Calculated properties

Compound; Symmetry; System; Functional; Volume [Å³/atom]; lab value
chalcopyrite AgAlS2; -; -; MACE-MPA-0+D3(BJ) (machine-learned potential); 21; volume = 20.80 Å³/atom (diffraction)
Li2Rb2S4Th; C2/m; -; r2SCAN+rVV10; 25; -
antiperovskite Ba3OSn; Pm-3m; (110) biaxial strain, ε = +2.4%; LDA; 31; unstrained Ba3OSn (Pm-3m): volume = 32.34 Å³/atom (diffraction)
Co21Sn2B6; Fm-3m; -; r²SCAN; 10; -
Bi2O5; C2/c; -; r²SCAN; 14; -
rhombohedral Bi2Te3; R-3m; -; r2SCAN+rVV10; 35; volume = 33.87 Å³/atom (diffraction)
BaMgAs2; I4/mmm; -; r2SCAN+rVV10; 27; -
AuCaGeNaS4; C2; (010) biaxial strain, ε = -1.5%; MACE-MPA-0 (machine-learned potential); 24; -